1T-ZrS2 (space group P-3m1), on the r2SCAN+rVV10 structure by QSGW => calculated band gap 2.2 eV [lab value: band gap = 1.7 eV (1T)]
Ba3HfO9PbSn (space group #156) by r²SCAN => E_f -2.7 eV/atom
NiRuSb2Ti2 (space group #122) by r²SCAN + SOC => spin-orbit splitting energy Δ_0 of the valence band 0.099 eV, energy separation of the spin-split valence bands 0.00 meV, VB spin-splitting coefficient α 0.07 eV Å, conduction-band spin splitting Δ_c 0.00 meV
Ag2Sr (space group #74) by r²SCAN => elastic constant C44 17.8 GPa, elastic constant C55 23.4 GPa, elastic constant C66 15.3 GPa
AlGaZn3 (space group #186) by r²SCAN => volume-normalized absorption cross section of a small nanosphere in water (400–700 nm) 3.0 μm²/μm³, volume-normalized absorption cross section of a small nanosphere in water (700–1350 nm) 0.74 μm²/μm³
B4NbTa2Zr (space group #25) by r²SCAN => ω_p 3.78 eV, rms electron group velocity at E_F 5.29 ×10⁵ m/s, ρ_0λ product 19.6 ×10⁻¹⁶ Ω m², minimum plasma frequency 2.93 eV, maximum plasma frequency 4.65 eV, resistivity scaling figure of merit ρλ for the best axis 13.6 ×10⁻¹⁶ Ω m²
ordered ZnSn0.5Si0.5N2 (space group #82), +2% biaxial strain in the (001) plane by r²SCAN+D3(BJ) (remark: without LO-TO splitting) => highest optical phonon frequency at Γ 793 1/cm
Ac2K3NpSe6 (space group #12) by r²SCAN+rVV10 => distance to the convex hull 6 meV atom⁻¹, E_coh 4.62 eV/atom, crystallographic density D_x 5.41 g/cc, formation energy with SOC -1.959 eV/atom
bixbyite scandium sesquioxide, fluorine–nitrogen complex (F(O)–N(O)) by PBE0 => ε(3+/2+) − E_v 2.01 eV, ε(2+/1+) − E_v 2.05 eV, ε(1+/0) − E_v 2.34 eV, ε(0/1-) − E_v 5.96 eV, ε(1-/2-) − E_v 6.03 eV
Al2Ir3Sr (space group #191), on the lattice of SrIr3Ga2 by r²SCAN => mean nearest-neighbour (NN) spacing 2.655 angstrom, average Al-site bond length (6 nearest neighbors) 2.538 angstrom
As4Ca3Co4 (space group #217) by r²SCAN => number of electrons in occupied 3d states per Co atom 8.0, Co 3d-band center vs. E_F (occupied states) -2.16 eV, number of electrons in occupied 4s states per As atom 1.7, As 4s-band center vs. E_F (occupied states) -11.98 eV, number of electrons in occupied 4p states per As atom 4.2, As 4p-band center vs. E_F (occupied states) -4.10 eV
Al2F2K2O3 (space group #12), free holes by HSE06 + SOC => thermoelectric power (TEP) at 300 K with doping of 1e+18 per cubic centimetre 672 uV/K, thermoelectric power (TEP) at 300 K with doping of 1e+19 per cubic centimetre 474 uV/K, thermoelectric power (TEP) at 300 K with doping of 1e+20 per cubic centimetre 276 uV/K, thermoelectric power (TEP) at 300 K with doping of 1e+21 per cubic centimetre 88 uV/K
Y4Ru3Pd (space group P4/mmm) by r²SCAN => spectral position of the reflectivity minimum 390 nm, minimum reflectance of the dip 38 %
Ag6AuGe (space group Amm2) by r²SCAN => volume 17 A^3/atom
NiNp3O12Tl2 (space group #12) by r²SCAN => effective electron mass in the b direction 24 mₑ
HgMg2Se3 (space group #9) by r²SCAN + SOC => electrical conductivity per relaxation time σ/τ of the undoped material at 900 K 0.00019 ×10¹⁸ per Ω m s